First-principles data

Calculations on KLiS (P4/nmm, No. 129) with G0W0 with the Bethe-Salpeter equation (from r²SCAN) yield a calculated optical band gap (G0W0-BSE) of 4.85 eV, a lowest direct exciton energy (G0W0+BSE) of 4.88 eV and a calculated exciton binding energy E_b accounted for in the optical band gap of 0.42 eV. With DFT-r2SCAN, we obtain for PdZr2S4 (Pm) a highest hole effective mass in any crystal direction of 2.11 m0, an energy separation between the highest and second-highest valence bands at the VBM k-point of 0.11 eV, a smallest splitting between the lowest and next conduction bands near the conduction band minimum of 0.29 eV, a smallest separation ΔE_min to the next band for near-edge hole states of 0.10 eV, a larger of the average electron and hole effective masses in r2SCAN of 0.83 m0 and an e–h directional contrast at the r²SCAN level of 8.4. Calculations on FeK2O4Zn (I-4, No. 82) with r²SCANh yield a band gap calculated with the r2SCANh hybrid functional of 1.98 eV and a r²SCANh direct–fundamental gap difference of 0.19 eV. With DFT-PBEsol, we obtain for rock-salt SrS (Fm-3m) (-1.2% uniaxial strain along [111]) a minimum optical phonon frequency ω_min at the Γ point (imaginary modes negative) of 185.9 cm^-1, a directionally averaged lattice thermal conductivity κ_L at 300 K of 12.84 W/m·K, a lattice thermal conductivity perpendicular to the c axis at 300 K of 12.71 W/m·K, a c-axis phonon thermal conductivity κ_ph at T = 300 K of 13.10 W/m·K and a lattice thermal conductivity (κ_xx + κ_yy + κ_zz)/3 at 300 K with one isotope per element of 12.96 W/m·K. Calculations on BeNNa (Cmce, No. 64) with DFT-HSE06 yield a calculated smallest direct band-gap energy E_g,dir of 2.46 eV. Calculations on B2CuIr5Mg2 (P4/mbm, No. 127) with DFT-r2SCAN yield a calculated density of 14.30 g cm⁻³, a decomposition energy (negative if stable) of -21 meV per atom, an E_coh of 5.95 eV atom⁻¹ and a N(E_F) of 0.38 per eV per atom. Calculations on the (101) surface of CaCdF4 (P4/mmm) (9.5 Å film) with PBE0@PBE yield a calculated E_g of 7.0 eV. Calculations on rutile tin dioxide (P42/mnm, No. 136) (-0.75% biaxial strain parallel to (001)) with TPSS yield a hole conductivity effective mass (directional harmonic mean) of 1.392 m0, a total energy per atom referenced to zero strain of 1.388 meV per atom and a mean in-plane stress σ_∥ (positive = tensile) of -2.221 GPa. With PET-OMat-S (machine-learned potential), we obtain for Co3Cu (P-6m2, No. 187) a Hill shear modulus of 76.35 GPa, a VRH Young's modulus of 199.5 GPa, an elastic stiffness c11 of 294.6 GPa, an elastic stiffness c12 of 138.7 GPa, an elastic stiffness c13 of 91.91 GPa and an elastic stiffness c33 of 313.3 GPa. Calculations on Mg2ZrS4 (Cmmm) (gap: own, wavelength: 589, thickness: 500) with r²SCAN with independent particles and LDA's gap, at 589 nm yield a refractive index at 589 nm of 2.80 and a double refraction for 589 nm light of 0.644. With DFT-PBE, we obtain for LuHfS2 (P63/mmc) a G-modulus of 83.4 GPa and an elastic modulus of 203 GPa. With DFT-r2SCAN, we obtain for AgSbO3 (R-3c) (temperature: 300) a r2SCAN BTE 4ph share of heat-carrying phonon scattering at T = 300 K of 13 % and a MFP below which phonons contribute 50% of κ_lat at 300 K (r²SCAN, BTE) of 10.9 nm. With DFT-PBE, we obtain for titanium monosilicide(010) (Cmmm, No. 65) (6.2 Å thin film) (remark: doubtful: it includes the strain energy of another functional's geometry) a surface formation energy of 1.1 J/m2. With PBE+D3(BJ), we obtain for a sheet of InTe (R3m) (2 layers) a cleaving energy of 0.3 J/m2. With MACE-MPA-0 (machine-learned potential), we obtain for B1 lanthanum monotelluride (-4.5% biaxial strain parallel to (111)) an atomic volume of 33 Å3/atom. In the lab, unstrained LaTe (Fm-3m) shows a volume of 32.91 Å³/atom (diffraction). With PBEsol+DMFT at 600 K with a fixed double counting, paramagnetic, we obtain for Co2Ga2Ni (I4/mmm, No. 139) (double counting: fixed, kelvin: 600) a DMFT spectral gap in the paramagnetic state of 0.0 eV, a DFT+DMFT mass enhancement factor of 2.6, a γ_DMFT per f.u. of 50.7 mJ/(mol K²), a maximum persistent local magnetic moment along one axis in the paramagnetic state (DMFT) of 0.8 Bohr magnetons and a maximum DMFT instantaneous local moment √⟨m_z²⟩ of 1.56 Bohr magnetons. Calculations on CrNi2H2 (P-3m1) (no spin) with DFT-r2SCAN yield an atomic volume of 7 Å3/atom. With DFT-HSE06, we obtain for ClF6HK2 (C2/m, No. 12) a calculated E_g of 6.0 eV. With DFT-r2SCAN, we obtain for CaB2C2 (I4/mcm) a calculated density of 2.70 g cm⁻³, a decomposition energy (negative if stable) of -71 meV per atom and an E_coh of 6.37 eV atom⁻¹. With DFT-r2SCAN, we obtain for C2Co2Sc (P63/mmc, No. 194) a net magnetic moment μ of 0.0 μ_B/atom. Calculations on BaC6 (P63/mmc, No. 194) with r²SCAN+rVV10 yield a calculated density of 4.09 g cm⁻³, an E_coh of 7.09 eV atom⁻¹ and a N(E_F) of 0.21 per eV per atom. With DFT-r2SCAN, we obtain for NdSi2Tc6 (I4/mmm, No. 139) an atomic volume of 16 Å3/atom. With DFT-r2SCAN, we obtain for CuF6Ni (R-3, No. 148) a calculated density of 4.52 g cm⁻³ and an E_coh of 3.52 eV atom⁻¹. With DFT-r2SCAN, we obtain for GeO6PdTe (P312, No. 149) a calculated density of 6.50 g cm⁻³ and an E_coh of 4.15 eV atom⁻¹. Calculations on rock salt niobium monocarbide (Fm-3m, No. 225) with DFT-PBE yield an atomic volume of 11 Å3/atom. When it is measured, the volume is 11.16 Å³/atom (diffraction). Calculations on SrZn5 (P6/mmm) with optB88-vdW yield a formation energy from the elements of -0.3 eV atom⁻¹. Calculations on H6NaTcZr (F-43m, No. 216) with DFT-r2SCAN yield a calculated density of 4.75 g cm⁻³, a decomposition energy (negative if stable) of -22 meV per atom and an E_coh of 3.39 eV atom⁻¹. Calculations on rutile titanium dioxide (P42/mnm, No. 136) with a calculation of effective masses (r²SCAN on HSE06's structure, without spin-orbit coupling) yield a smallest principal effective mass of holes of 1.934 m0, a highest hole effective mass in any crystal direction of 2.821 m0 and an energy separation between the highest and second-highest valence bands at the VBM k-point of 0.46 eV. In experiments on TiO2 (anatase, I41/amd), the hole mass is 0.8 m_e (298 K). With r²SCAN+rVV10, we obtain for manganese(II) sulfide (R-3m, No. 166) a maximum local magnetic moment of 4.01 Bohr magnetons, a μ_0M_s of 0.00 T and a min(E_non-FM) − E_FM of -281.6 meV per magnetic atom. When MnS (α, Fm-3m) is measured, the ordered moment is 5 μB (for Mn, low temperature, neutron diffraction). Calculations on CsHSe (P4/nmm, No. 129) (start: HSE06) with derived from G0W0@HSE06 yield a ΔE_g (G₀W₀ − HSE06) of 1.66 eV. With DFT (LDA), we obtain for CrSb2 (Pnnm) an electronic density of states near the Fermi level (within about 0.2 eV) of 0.588 states/eV per atom, a DOS spin polarization near E_F of -92.65 % and a maximum local spin moment of 1.960 Bohr magnetons. Experimentally, CrSb2 (Pnnm) has an ordered moment of 1.94 μB (marcasite, for Cr, neutron diffraction). With r²SCAN+rVV10, we obtain for Po2Ru (C2/m, No. 12) a G-modulus of 31 GPa and an elastic modulus of 81 GPa.